According to r2SCAN, YCrO4F (C2/m) has an isochoric heat capacity (50 K) of 27.3 J/(mol K), an isochoric heat capacity (100 K) of 63.7 J/(mol K), an isochoric heat capacity (200 K) of 108.5 J/(mol K), an isochoric heat capacity (298 K) of 130.2 J/(mol K), an isochoric heat capacity (600 K) of 158.2 J/(mol K) and an isochoric heat capacity (1000 K) of 168.0 J/(mol K).
At the r2SCAN level, SrCaAuGa (Amm2) shows an energy above hull of 81 meV/atom, a cohesive energy of 3.15 eV/atom, a states at Fermi level of 0.81 per eV per atom, an unenhanced Sommerfeld coefficient of 7.64 mJ/(mol K²), a density of 5.82 g/cm³ and a formation energy with spin-orbit coupling of -0.626 eV/atom.
According to r2SCAN, RhIr₃Al₄ (I4/mmm) has an energy above hull of 2 meV/atom, a cohesive energy of 6.22 eV/atom, a states at Fermi level of 0.27 per eV per atom, an unenhanced Sommerfeld coefficient of 5.12 mJ/(mol K²), a density of 12.23 g/cm³ and a formation energy with spin-orbit coupling of -1.049 eV/atom.
At the r2SCAN level, SrBiO3 (P21/c) shows a volume at 300 K of 15.68 Å³/atom, a density at 300 K of 7.30 g/cm³, a static bulk modulus of 121 GPa, a bulk modulus at 0 K of 118 GPa, a bulk modulus at 300 K of 116 GPa and a heat capacity at constant pressure at 300 K of 110.5 J/(mol K). Experimentally, it has a volume of 15.38 Å³/atom (diffraction).
At the r2SCAN level, PtAg₅ (Cm) shows an energy above hull of 18 meV/atom, a cohesive energy of 3.35 eV/atom, a states at Fermi level of 0.31 per eV per atom, an unenhanced Sommerfeld coefficient of 4.32 mJ/(mol K²), a density of 12.06 g/cm³ and a formation energy with spin-orbit coupling of -0.005 eV/atom.
According to PET-OMAD-S (machine-learned potential), Sr₂CaSe₃ (P-3m1) has an entropy at 298.15 K of 235.98 J/(mol K).
At the r2SCAN level, CoPd₂Pt (P4mm) shows an energy above hull of 5 meV/atom, a cohesive energy of 4.73 eV/atom, a states at Fermi level of 0.87 per eV per atom, an unenhanced Sommerfeld coefficient of 8.24 mJ/(mol K²), a density of 13.72 g/cm³ and a formation energy with spin-orbit coupling of -0.070 eV/atom.
According to r2SCAN, ordered YIn₀.₅Al₀.₅ (P4/mmm) has an energy above hull of 75 meV/atom, a cohesive energy of 4.07 eV/atom, a states at Fermi level of 0.41 per eV per atom, an unenhanced Sommerfeld coefficient of 1.96 mJ/(mol K²) and a density of 5.32 g/cm³.
According to PBEsol+DMFT, a thin film exposing the (110) face of PtCuAl (~8 Å thick, outermost Cu replaced by Co) has an electronic heat capacity coefficient γ of 10.476 mJ/(mol K²).
At the PBEsol+DMFT level, RuBiO₃ (Pm-3m) shows an electronic heat capacity coefficient γ of 16.450 mJ/(mol K²).
At the PET-OMAD-S (machine-learned potential) level, MgSe (Pmmn) shows a lowest optical phonon at the zone centre (negative if imaginary) of 35.09 cm⁻¹, a mean linear thermal expansion coefficient at 300 K of 0.439 10⁻⁶/K, a mean Grüneisen parameter at 300 K of 0.029, a heat capacity at constant pressure at 300 K of 46.14 J/(mol K) and an entropy at 298.15 K of 69.72 J/(mol K). Experiment gives MgSe (phase not stated) a standard entropy of 62.8 J/(mol K) (298 K). Experiment gives MgSe (rock salt, Fm-3m) a heat capacity of 47.98 J/(mol K) (298 K).
According to PBEsol, ordered Sc₀.₅In₀.₅N (I4₁/amd) has a heat capacity at constant pressure at 300 K of 41.16 J/(mol K), an entropy at 298.15 K of 41.06 J/(mol K) and a long-wavelength refractive index (mean over directions) of 3.089.
According to PBEsol+DMFT, TaFeNi₂ (I4/mmm) has an electronic heat capacity coefficient γ of 40.80 mJ/(mol K²).
At the r2SCAN level, CrSi₂ (Fddd) shows an isochoric heat capacity (50 K) of 2.7 J/(mol K), an isochoric heat capacity (100 K) of 18.6 J/(mol K), an isochoric heat capacity (200 K) of 48.0 J/(mol K), an isochoric heat capacity (298 K) of 60.6 J/(mol K), an isochoric heat capacity (600 K) of 70.8 J/(mol K) and an isochoric heat capacity (1000 K) of 73.5 J/(mol K). Experiment gives CrSi2 (P6222) a heat capacity of 63.75 J/(mol K) (300 K).
At the PET-OMAD-S (machine-learned potential) level, BaHfN₂ (P4/nmm) shows a lowest optical phonon at the zone centre (negative if imaginary) of 59.61 cm⁻¹, a mean linear thermal expansion coefficient at 300 K of 11.25 10⁻⁶/K, a mean Grüneisen parameter at 300 K of 1.839, a heat capacity at constant pressure at 300 K of 84.44 J/(mol K) and an entropy at 298.15 K of 113.60 J/(mol K).
At the PET-OMat, harmonic, on a structure that the potential relaxed and DFT didn't level, Sc2IrO5 (C2/c) shows a ratio of the lowest phonon gap's upper edge to its lower (1 if there is no gap) by a learned potential of 1, a zero-point energy by a learned potential of 64.8 meV per atom and a vibrational entropy at 298 K by a learned potential of 151.2 J/(mol K).
According to PBEsol, LuTlS₂ (R-3m) has a lowest optical phonon at the zone centre (negative if imaginary) of 43.33 cm⁻¹, a mean linear thermal expansion coefficient at 300 K of 16.90 10⁻⁶/K, a thermal expansion coefficient across the c axis at 300 K of 11.90 10⁻⁶/K, a thermal expansion coefficient along the c axis at 300 K of 26.90 10⁻⁶/K, a mean Grüneisen parameter at 300 K of 1.660 and a heat capacity at constant pressure at 300 K of 97.00 J/(mol K).
According to r2SCAN+rVV10, BaYNiTe₃ (C2/m) has an energy above hull of 79 meV/atom, a cohesive energy of 4.55 eV/atom, a states at Fermi level of 0.26 per eV per atom, an unenhanced Sommerfeld coefficient of 3.72 mJ/(mol K²), a density of 6.07 g/cm³ and a formation energy with spin-orbit coupling of -1.380 eV/atom.
According to PBEsol, quasi-harmonic to first order, at constant pressure, with the electrons' part, if any, CoNiSi₄ (R-3m) has a heat capacity at constant pressure at 300 K by PBEsol of 129.0 J/(mol K).
According to r2SCAN, Cu (P6/mmm) has an energy above hull of 83 meV/atom, a cohesive energy of 3.81 eV/atom, a states at Fermi level of 0.29 per eV per atom, an unenhanced Sommerfeld coefficient of 0.68 mJ/(mol K²) and a density of 9.07 g/cm³. Measurements on Cu (Fm-3m) find a cohesive energy of 3.52 eV per atom (sublimation energy) and a Sommerfeld coefficient of 0.69 mJ/(mol K²) (low-temperature specific heat). Measurements on Cu (fc cubic, Fm-3m) find a density of 8.96 g/cm³ (293 K).
According to r2SCAN+rVV10, amorphous Si₀.₁₁₅C₀.₈₀₈N₀.₀₇₇:H (22 at.% H, 2.760 g/cc) (remark: a learned potential made the glass; the glass is under strong stress) has a vibrational entropy at 300 K of 0.616 k_B per atom and a zero-point energy of 192 meV/atom.
At the r2SCAN level, L12 LuPd₃ shows an energy above hull of 0.0 meV/atom, a cohesive energy of 5.08 eV/atom, a states at Fermi level of 0.50 per eV per atom, an unenhanced Sommerfeld coefficient of 4.68 mJ/(mol K²) and a density of 12.36 g/cm³. As measured, it has a Sommerfeld coefficient of 3.5 mJ/(mol K²) (from 2 to 8 K, by relaxation calorimetry, on a polycrystal).
At the r2SCAN level, V₅CP₂ (Pbam) shows an energy above hull of 11 meV/atom, a cohesive energy of 5.54 eV/atom, a states at Fermi level of 0.68 per eV per atom, an unenhanced Sommerfeld coefficient of 12.88 mJ/(mol K²) and a density of 5.89 g/cm³.
According to PBEsol, MgAgP (P4/nmm) has a lowest optical phonon at the zone centre (negative if imaginary) of 66.25 cm⁻¹, a mean linear thermal expansion coefficient at 300 K of 20.28 10⁻⁶/K, a thermal expansion coefficient across the c axis at 300 K of 27.43 10⁻⁶/K, a thermal expansion coefficient along the c axis at 300 K of 5.989 10⁻⁶/K, a mean Grüneisen parameter at 300 K of 2.380 and a heat capacity at constant pressure at 300 K of 73.35 J/(mol K).
At the r2SCAN level, Dy₂Ir₃Ge₅ (Ibam) (remark: 4f levels left out) shows an energy above hull of 3 meV/atom, a states at Fermi level of 0.34 per eV per atom, an unenhanced Sommerfeld coefficient of 7.9 mJ/(mol K²), a density of 11.76 g/cm³ and a formation energy with spin-orbit coupling of -0.778 eV/atom.
At the r2SCAN+rVV10 level, C₂H₆MnO₆P₂ (P-1) shows an isochoric heat capacity (50 K) of 32 J/(mol K), an isochoric heat capacity (100 K) of 82 J/(mol K), an isochoric heat capacity (200 K) of 150 J/(mol K), an isochoric heat capacity (298 K) of 199 J/(mol K), an isochoric heat capacity (600 K) of 296 J/(mol K) and an isochoric heat capacity (1000 K) of 352 J/(mol K).
According to r2SCAN, harmonic, at constant volume, Ho₆WO₁₂ (R-3) has a harmonic heat capacity at 298 K by r2SCAN of 374 J/(mol K).
According to a learned potential, quasi-harmonic to first order, at constant pressure, without any electrons' part, on a structure that the potential relaxed and DFT didn't, Sc₃SbSe₂ (C2/c) has a heat capacity at constant pressure at 300 K by a learned potential of 144.6 J/(mol K).
At the r2SCAN level, α-ZnP2O6 (C2/c) shows a volume at 300 K of 11.49 Å³/atom, a density at 300 K of 3.59 g/cm³, a static bulk modulus of 84 GPa, a bulk modulus at 0 K of 80 GPa, a bulk modulus at 300 K of 77 GPa and a heat capacity at constant pressure at 300 K of 143.1 J/(mol K). In the lab, it shows a volume of 11.31 Å³/atom (diffraction). In the lab, ZnP2O6 (amorphous) shows a density of 2.88 g/cm³ (melt-quenched glass).
At the r2SCAN+rVV10 level, amorphous Al64Si25B11 oxynitride with 39% N (remark: a learned potential made the glass) shows a vibrational entropy at 300 K of 1.46 k_B per atom and a zero-point energy of 101 meV/atom.
According to r2SCAN, Ag₇Al₂ (P-3m1) has an energy above hull of 52 meV/atom, a cohesive energy of 3.04 eV/atom, a states at Fermi level of 0.27 per eV per atom, an unenhanced Sommerfeld coefficient of 5.85 mJ/(mol K²) and a density of 8.90 g/cm³.
At the PBEsol+DMFT level, ZrMo₂C₂ (Immm) shows an electronic heat capacity coefficient γ of 7.125 mJ/(mol K²).